{"compound": "GeO2", "space_group": "Cc, monoclinic", "measured": "GeO2 (P42/mnm): volume = 9.20 Å³/atom (diffraction)", "method": "DFT (r2SCAN)", "atomic volume [Å³/atom]": 16.1}
{"compound": "Rh3PtCu4", "space_group": "P2/m, monoclinic", "system": "P = 8 GPa", "method": "DFT (r2SCAN)", "atomic volume [Å³/atom]": 12.5}
{"compound": "Ge7S2Se2Te3", "space_group": "R-3m, rhombohedral", "method": "DFT (r2SCAN)", "atomic volume [Å³/atom]": 23.2}
{"compound": "LiP", "space_group": "P212121, orthorhombic", "measured": "LiP (P21/c): volume = 15.58 Å³/atom (diffraction)", "method": "DFT (r2SCAN)", "atomic volume [Å³/atom]": 16.0}
{"compound": "ScBr2F", "space_group": "Immm, orthorhombic", "method": "vdW-DF-cx", "atomic volume [Å³/atom]": 24.8}
{"compound": "CuB0.75Ga0.25S2", "space_group": "I-42d, tetragonal", "system": "chemically disordered alloy", "method": "DFT (r2SCAN)", "atomic volume [Å³/atom]": 15.1}
{"compound": "BaRh12P6", "space_group": "R-3m, rhombohedral", "method": "DFT (r2SCAN)", "atomic volume [Å³/atom]": 15.4}
{"compound": "CdZn4SeTe4", "space_group": "Imm2, orthorhombic", "method": "SevenNet-l3i5 (machine-learned potential)", "atomic volume [Å³/atom]": 29.6}
{"compound": "Li2O", "space_group": "Fm-3m, cubic", "system": "+1.6% [110] uniaxial strain", "measured": "unstrained Li2O (Fm-3m): volume = 8.26 Å³/atom (diffraction)", "method": "MS-PBEl", "atomic volume [Å³/atom]": 8.2}
{"compound": "ZnHf4InC2", "space_group": "P-6m2, hexagonal", "method": "DFT (r2SCAN)", "atomic volume [Å³/atom]": 17.0}
{"compound": "In3SbSe2", "space_group": "I4/mmm, tetragonal", "system": "+0.8% [110] uniaxial strain", "method": "MACE-MPA-0 (machine-learned potential)", "atomic volume [Å³/atom]": 27.0}
{"compound": "VWCN", "space_group": "P3m1, trigonal", "system": "+0.8% [11-20] uniaxial strain", "method": "DFT (PBEsol)", "atomic volume [Å³/atom]": 9.5}
{"compound": "Na2PaNp2Se6", "space_group": "C2/m, monoclinic", "method": "r2SCAN+rVV10", "atomic volume [Å³/atom]": 28.7}
{"compound": "Rb2LiIrCl6", "space_group": "I4/m, tetragonal", "method": "DFT (r2SCAN)", "remark": "doubtful", "atomic volume [Å³/atom]": 24.3}
{"compound": "GaAlB2As4", "space_group": "Ima2", "method": "hybrid DFT (HSE06)", "atomic volume [Å³/atom]": 18.1}
{"compound": "PbTiO3", "space_group": "P63mc, hexagonal", "measured": "PbTiO3 (P4mm): volume = 12.68 Å³/atom (298 K, diffraction)", "method": "r2SCANh", "atomic volume [Å³/atom]": 12.9}
{"compound": "EuSbO2Br", "space_group": "Cmcm, orthorhombic", "method": "DFT (r2SCAN)", "atomic volume [Å³/atom]": 19.7}
{"compound": "Ti3O5(OH)2", "space_group": "C2/m, monoclinic", "measured": "volume = 11.31 Å³/atom (300 K, diffraction)", "method": "DFT (PBE)", "atomic volume [Å³/atom]": 12.0}
{"compound": "La3Pt4Ge4", "space_group": "Immm, orthorhombic", "method": "DFT (r2SCAN)", "atomic volume [Å³/atom]": 21.4}
{"compound": "Mg3In2Se6", "space_group": "R3", "method": "r2SCANh", "atomic volume [Å³/atom]": 28.1}
{"compound": "CdScInCl6", "space_group": "P312", "method": "r2SCAN+rVV10", "atomic volume [Å³/atom]": 28.5}
{"compound": "Sr2Zn2Al", "space_group": "Immm, orthorhombic", "method": "DFT (r2SCAN)", "atomic volume [Å³/atom]": 26.5}
{"compound": "AlSe2", "space_group": "P1, triclinic", "method": "rev-vdW-DF2", "atomic volume [Å³/atom]": 24.4}
{"compound": "In6Al2P5As3", "space_group": "Cm", "method": "hybrid DFT (HSE06)", "atomic volume [Å³/atom]": 25.2}
{"compound": "Mn3TiN4", "space_group": "Pm-3m, cubic", "method": "DFT (r2SCAN)", "atomic volume [Å³/atom]": 9.3}
{"compound": "TaCo2B2", "space_group": "C2/m, monoclinic", "method": "DFT (r2SCAN)", "atomic volume [Å³/atom]": 10.0}
{"compound": "HfNbV2C4", "space_group": "Cmmm", "method": "r2SCAN+SOC", "atomic volume [Å³/atom]": 10.5}
{"compound": "Hf4Ir3Cu", "space_group": "Pmm2, orthorhombic", "method": "DFT (r2SCAN)", "atomic volume [Å³/atom]": 17.7}
{"compound": "MgSiAs2", "space_group": "Pna21, orthorhombic", "method": "PET-MAD-S 1.6 (machine-learned potential)", "atomic volume [Å³/atom]": 23.6}
{"compound": "YSi2", "space_group": "C2/m, monoclinic", "measured": "YSi2 (P6/mmm): volume = 17.53 Å³/atom (diffraction)", "method": "DFT (r2SCAN)", "atomic volume [Å³/atom]": 22.0}
{"compound": "Ce2FeO2S2", "space_group": "C2/m, monoclinic", "method": "DFT (r2SCAN)", "atomic volume [Å³/atom]": 18.0}
{"compound": "Y5Fe2Se2", "space_group": "Cmcm, orthorhombic", "method": "DFT (r2SCAN)", "atomic volume [Å³/atom]": 23.4}